First-principles data

Crystal	Symmetry	Case	Method	Remark	E<sub>f</sub> [eV atom⁻¹]	experimental value
V<sub>2</sub>Sn	I4/mmm, tetragonal	-	DFT (LDA)	doubtful: it includes the strain energy of another functional's geometry	-0.1	-
Ti<sub>3</sub>Ir<sub>2</sub>Cu	Cmmm, orthorhombic	-	DFT-r2SCAN	-	-0.7	-
Au<sub>6</sub>In<sub>2</sub>Ge	C2/m, monoclinic	-	SevenNet-l3i5 (machine-learned potential)	-	-0.1	-
ThFeSi	I4<sub>1</sub>md, tetragonal	-	DFT-r2SCAN	-	-0.4	-
Sr<sub>2</sub>La<sub>6</sub>Cu<sub>7</sub>FeO<sub>20</sub>	Pm, monoclinic	-	r2SCAN+U	-	-2.4	-
AgAl<sub>0.5</sub>Sc<sub>0.5</sub>O<sub>2</sub>	R-3m, rhombohedral	configurationally random alloy	DFT-r2SCAN	-	-2.3	-
CaLaPdZn	Amm2	-	DFT-HSE06	doubtful: it includes the strain energy of another functional's geometry	-0.6	-
CaIrZn3	Cmcm	-	DFT-r2SCAN	-	-0.3	-
Fe1 S2 Se2 W1	C2/m, #12	-	PET-OMat-S (machine-learned potential)	doubtful: it includes the strain energy of another functional's geometry	-0.3	-
AgNbO(SeO3)2	Cmcm	-	r2SCAN+rVV10	-	-1.4	-
Hf<sub>4</sub>ZrS<sub>5</sub>Se<sub>5</sub>	P3m1, trigonal	-	rVV10	-	-1.5	-
V13Rh3	Amm2	-	DFT-r2SCAN	-	-0.3	-
Y2PtSi2	C2/m	-	DFT-r2SCAN	-	-1.1	-
Fe<sub>3</sub>RuNi<sub>8</sub>	C2/m, monoclinic	-	MACE-MPA-0 (machine-learned potential)	-	0.0	-
Ni<sub>2</sub>MnIn	Fm-3m, cubic	-	PET-OMat (a learned potential that was trained on PBE), at its own relaxed structure and not DFT's	-	-0.1	formation enthalpy -97.99 kJ/mol (298 K, direct reaction calorimetry)
LuZrGe	P4/nmm, tetragonal	-	r2SCAN+D3(BJ)-ATM	-	-0.8	-
Sc2Au2C	R-3m	-	r2SCAN+D3(BJ)+SOC	doubtful: it includes the strain energy of another functional's geometry	-0.6	-
Ru5CuAl6	Immm	-	DFT-r2SCAN	-	-0.7	-
Hg2Be3SSe4	R3m	-	DFT-HSE06	-	-0.6	-
Ba<sub>3</sub>BiSnO<sub>4</sub>	P4/nmm, tetragonal	-	DFT-r2SCAN	-	-2.2	-
RbPbH<sub>2</sub>	C2, monoclinic	-	MACE-MPA-0 (machine-learned potential)	-	-0.1	-
Ca<sub>4</sub>Zn<sub>2</sub>Al	R-3m, rhombohedral	-	r2SCAN+SOC	doubtful: it includes the strain energy of another functional's geometry	-0.2	-
C16H12N2O5Pb	C2/c	-	r2SCAN+rVV10	-	-0.3	-
Hf<sub>5</sub>Ge<sub>4</sub>	Pnma, orthorhombic	-	revTPSS	-	-0.9	-
Mg<sub>2</sub>Mn<sub>3</sub>O<sub>8</sub>	Pmn2<sub>1</sub>, orthorhombic	-	r2SCAN+U	-	-2.3	-
TiV2O4	Cmmm	-	r2SCAN+rVV10	-	-2.8	-
La<sub>2</sub>MgFeO<sub>6</sub>	C2/m, monoclinic	-	r2SCAN+U	-	-3.0	-
Al<sub>6</sub>Ge<sub>5</sub>	R-3c, rhombohedral	-	DFT-r2SCAN	-	0.0	-
CsAuPuS<sub>3</sub>	Cmcm, orthorhombic	-	r2SCAN+rVV10	-	-1.4	-
AgCrSnS<sub>4</sub>	Imma, orthorhombic	-	DFT-r2SCAN	-	-0.7	-
Ti<sub>4</sub>TaSi<sub>5</sub>	P4/mmm, tetragonal	-	DFT-r2SCAN	-	-0.4	-
HgMg3Te3Se	Pm	-	r2SCAN+SOC	doubtful: it includes the strain energy of another functional's geometry	-0.9	-